Compound; Space group; Case; expt.; Theory; Remark; Top optical phonon [cm⁻¹]
strontium aluminum tantalate (Sr2AlTaO6); Fm-3m; using the Ba2AlTaO6 cell parameters; -; r2SCAN; without LO-TO splitting; 789
ordered In2S0.5Se0.5; C2/m; (001) biaxial strain, ε = +2%; -; PET-OMAD-S (machine-learned potential); without LO-TO splitting; 170
rock-salt AgBr; Fm-3m; -; highest zone-centre phonon 85 cm⁻¹ (25 K, far-infrared reflection); PBEsol; without LO-TO splitting; 88
vacancy-ordered double perovskite cesium hexaiodotellurate; -; -; -; r²SCAN+rVV10; without LO-TO splitting; 160